Calculated properties

Task: estimate the r²SCAN+rVV10 result for Li2Sn(OH)6·2H2O (P2_1/c).
Answer: atomic volume 8 A^3/atom
In the lab, it shows a volume of 8.04 Å³/atom (100 K, diffraction).

Q: What does DFT-r2SCAN give for Al2TiO5 (P-1)?
A: The atomic volume is 9 A^3/atom.

Task: estimate the DFT-r2SCAN result for intermetallic TiV7 (R-3m).
Answer: atomic volume 14 A^3/atom

Task: estimate the DFT-HSE06 result for CsRb3Ba4As2Sb2 (I4mm).
Answer: atomic volume 48 A^3/atom

Q: What does SevenNet-l3i5 (machine-learned potential) give for intermetallic Mo3Co3Pt2 (Pmm2)?
A: The atomic volume is 14 A^3/atom.

Task: estimate the DFT-r2SCAN result for magnesium iridium copper boride (Mg2Ir5CuB2) (P4/mbm).
Answer: atomic volume 13 A^3/atom

Task: estimate the r²SCAN+rVV10 result for copper tantalum vanadium telluride (Cu6TaVTe8) (P-4m2).
Answer: atomic volume 25 A^3/atom

Task: estimate the DFT-r2SCAN result for chromium ruthenium rhodium germanide (CrRuRhGe) (F-43m).
Answer: atomic volume 14 A^3/atom

Q: What does DFT-PBEsol give for SnSeO (P3_1) (-1% biaxial strain parallel to (0001))?
A: The atomic volume is 24 A^3/atom.

Task: estimate the DFT (LDA) result for Cd5S3Te2 (I-4m2).
Answer: atomic volume 28 A^3/atom

Task: estimate the DFT-r2SCAN result for CsBr2F7 (P2_1/c).
Answer: atomic volume 19 A^3/atom

Task: estimate the DFT-r2SCAN result for La2Ir4AlSn3 (P-4m2).
Answer: atomic volume 21 A^3/atom

Q: What does r²SCAN+U give for nickel iron palladium oxide (NiFe2PdO6) (R3)?
A: The atomic volume is 10 A^3/atom.

Q: What does DFT-PBEsol give for intermetallic AlCoRhNi (Pmmm)?
A: The atomic volume is 12 A^3/atom.

Task: estimate the r²SCAN+rVV10 result for zinc-blende ZnSe.
Answer: atomic volume 22 A^3/atom
Experimentally, it has a volume of 22.55 Å³/atom (diffraction).

Task: estimate the DFT-r2SCAN result for intermetallic Ti4Cu3Hg (I4/mmm).
Answer: atomic volume 15 A^3/atom